1. wurtz-kesterite Ag$_{2}$CdSnS$_{4}$, substitutional erbium impurity at the cadmium site, in the growth environment that most promotes this defect: r²SCAN+rVV10 with HSE06 band edges formation energy with Fermi level at valence band top (charge +1) 0.14 eV, formation energy with Fermi level at valence band top (charge 0) 1.70 eV, formation energy with Fermi level at valence band top (charge -1) 3.33 eV
2. Cu$_{4}$Si (copper silicide) (space group I4/m): r²SCAN plasma energy 7.5 eV, root mean square Fermi speed 0.98 ×10⁶ m/s, states of both spins at Fermi level 0.26 per eV per atom, electron phonon coupling lambda 0.27, transport electron phonon coupling 0.29, phonon energy below which half of the transport coupling lies 18 meV
3. ZnInGaGeAs$_{4}$ (space group I$\bar{4}$), carriers: holes: HSE06 with spin-orbit coupling where it matters, averaged at 300 K, over all directions mean hole mass in HSE06 0.40 mₑ
4. SrPbSiS$_{4}$ (space group P2$_{1}$/m): r²SCAN+rVV10 shifted to the HSE06 gap refractive index at long wavelengths 2.45, electronic permittivity 6.00, refractive index at 589 nm 2.59, birefringence at long wavelengths 0.097, birefringence at 589 nm 0.120, Abbe number 13
5. ordered Hf$_{0.5}$Ti$_{0.5}$N (space group P6$_{3}$/mmc): r²SCAN+SOC (remark: doubtful: it includes the strain energy of another functional's geometry) energy of formation -1.9 eV/atom
6. ordered LiSi$_{1.5}$Ge$_{0.5}$As$_{3}$ (space group P1): LDA (remark: doubtful: it includes the strain energy of another functional's geometry) energy of formation -0.2 eV/atom
7. Na$_{2}$Ti$_{3}$Cl$_{8}$ (sodium titanium chloride) (space group C2/m), T = 300 K: r²SCAN+U lattice thermal conductivity (a) 1.8 W/(m K), lattice thermal conductivity (b) 1.9 W/(m K), lattice thermal conductivity (c) 1.5 W/(m K)
8. Ba2ZnGa3 (space group Cm): r²SCAN interband ε2 (3 eV) 19, interband ε2 (5 eV) 4.4
9. KAgF2 (space group R-3m): r²SCAN lowest optical phonon at the zone centre (negative if imaginary) 85.82 cm⁻¹, mean electronic relative permittivity 2.470, long-wavelength refractive index (mean over directions) 1.572, birefringence (extraordinary less ordinary index) -0.068
10. a-Co$_{86}$Nb$_{14}$: r²SCAN (remark: a learned potential made the glass; some cells are partly ordered; this method failed its lab check) vibrational thermal conductivity at 300 K 0.92 W/(m K)
11. ordered Rb$_{0.25}$K$_{0.5}$Na$_{0.25}$I (space group P2/m): r²SCAN+rVV10 mean electron mass 0.34 m_e
12. BiInO$_{3}$ (bismuth indium oxide) (space group R3c), holes: r²SCAN with spin–orbit coupling highest power factor over relaxation time (300 K) 32 ×10¹⁰ W/(m K² s), highest power factor over relaxation time (600 K) 41 ×10¹⁰ W/(m K² s), highest power factor over relaxation time (900 K) 38 ×10¹⁰ W/(m K² s)
13. non-crystalline Sr$_{0.51}$Si$_{0.49}$O$_{x}$N$_{y}$ (N/(N+O) = 0.24): HSE (remark: a learned potential made the glass) calculated gap with tail states 3.933 eV
14. Sr2Mg6Au3 (space group P-62m): r²SCAN interband ε2 (3 eV) 2.7, interband ε2 (5 eV) 3.0
15. In$_{2}$Al$_{2}$N$_{3}$P (space group Cm): GGA-PBEsol volume 15 Å³/atom
16. RbNaTa2O6 (space group P4/mmm): r²SCAN electrons per atom (filled shells, Rb 4p) 5.9, band centre from the valence band top (filled shells, Rb 4p) -8.30 eV, electrons per atom (filled shells, Ta 5d) 2.3, band centre from the valence band top (filled shells, Ta 5d) -3.70 eV, electrons per atom (filled shells, O 2p) 5.0, band centre from the valence band top (filled shells, O 2p) -2.29 eV
17. Bi$_{2}$Ge$_{3}$O$_{9}$ (space group P6$_{3}$/m), substitutional tin impurity at the bismuth site: r²SCAN with HSE06 band edges unpaired electrons (charge +1) 0.00, unpaired electrons (charge 0) 1, unpaired electrons (charge -1) 0.00
18. NaCl-type BaSe: GW (G0W0 from PBEsol) calculated smallest direct gap 3.297 eV; vs experimental value: smallest direct gap = 3.66 eV (NaCl structure, 2 K, at X)
19. AlB2-type MnB$_{2}$: MACE-MPA-0 (machine-learned potential) (remark: not the ground state; doubtful: it relaxed to a cell whose proportions differ from the given one's by over 8%) bulk modulus 247 GPa; vs experimental value: bulk modulus = 169.9 GPa (powder, X-ray diffraction in a diamond anvil cell)
20. RbAsCl$_{6}$ (space group F$\bar{4}$3m): r²SCAN+rVV10 shifted to the HSE06 gap refractive index at long wavelengths 1.79, electronic permittivity 3.21, refractive index at 589 nm 1.87, onset of direct absorption at 1 per μm 2.63 eV, calculated onset above band gap 0.78 eV, onset of direct absorption at 10 per μm 3.35 eV
21. Zr2Ni9Zn (space group P4/mmm): r²SCAN absorption of a small sphere in water (400 to 700 nm) 10 μm²/μm³, absorption of a small sphere in water (700 to 1350 nm) 2.2 μm²/μm³
22. Rh$_{7}$Ni$_{2}$ intermetallic (space group P$\bar{3}$1m): r²SCAN+rVV10 volume 13 Å³/atom
23. BaBiSbO$_{6}$ (space group P$\bar{3}$1c), substitutional nitrogen impurity at the oxygen site: HSE transition level above valence band (0/-1) 2.25 eV, transition level below conduction band (0/-1) 1.11 eV
24. HfZrMoZn intermetallic (space group P4mm): r²SCAN field gradient Vzz (Hf) 9.09 ×10²¹ V/m², field gradient's asymmetry (Hf) 0.00, quadrupole coupling size (Hf) 741 MHz, highest NQR line (Hf) 159 MHz, field gradient Vzz (Zr) 3.05 ×10²¹ V/m², field gradient's asymmetry (Zr) 0.00
25. Sc$_{2}$OsCd intermetallic (space group Pm$\bar{3}$m): r²SCAN+rVV10 volume 19 Å³/atom
26. Ba$_{2}$SrS$_{3}$ (barium strontium sulfide) (space group P$\bar{3}$m1), substitutional calcium impurity at the barium site, 1 in every 18 substituted: HSE (remark: doubtful: it includes the strain energy of another functional's geometry) substitution energy 0.4 eV
27. La$_{5}$Co$_{19}$ intermetallic (space group R$\bar{3}$m): r²SCAN magnetisation 0.86 T, spin polarisation at Fermi level -68 %; vs experimental value: La5Co19 (phase not stated): saturation magnetisation = 0.625 T
28. MnFe$_{4}$CoRh$_{2}$ intermetallic (space group P4mm): r²SCAN density 8.86 g/cm³, energy above competing phases 39 meV/atom, cohesive energy 4.90 eV/atom, states at Fermi level 0.33 per eV per atom
29. RhNiAl (space group P3m1): PBEsol+SOC density of states within about 0.2 eV of the Fermi level 1.174 states/eV per atom, largest spin moment on one atom 0.314 μB, largest orbital moment on one atom, in size 0.034 μB
30. Sn4As3Se (space group C2/m): r²SCAN+rVV10 mean Bader charge (Sn) 0.78 e, mean Bader charge (As) -0.76 e, mean Bader charge (Se) -0.84 e
31. Cs$_{2}$PtBr$_{2}$F$_{4}$ (space group I4/mmm): r²SCAN+rVV10 hole mass (in the ab plane) 3.0 m_e, hole mass (along c) 1.4 m_e
32. BaPt$_{2}$In$_{3}$ intermetallic (space group C2/m): r²SCAN volume 24 Å³/atom